crystal; symmetry; measured; theory; result
CoNi₂Rh; Pmm2; -; r²SCAN; "Co atomic magnetic moment μ(Co) 2.12 Bohr magnetons; Rh atomic magnetic moment μ(Rh) 0.85 Bohr magnetons"
NiC4N6; P42/mnm; NiC4N6 (Pnnm): ordered moment = 2.21 μB (for Ni, neutron powder diffraction); r²SCAN; Ni atomic magnetic moment μ(Ni) 1.66 Bohr magnetons
ScFe₄B₂; Cmmm; -; r²SCAN; "Sc atomic magnetic moment μ(Sc) -0.19 Bohr magnetons; B atomic magnetic moment μ(B) -0.10 Bohr magnetons"
La₄CoIn₃; P4/mmm; -; r²SCAN; Co atomic magnetic moment μ(Co) 1.69 Bohr magnetons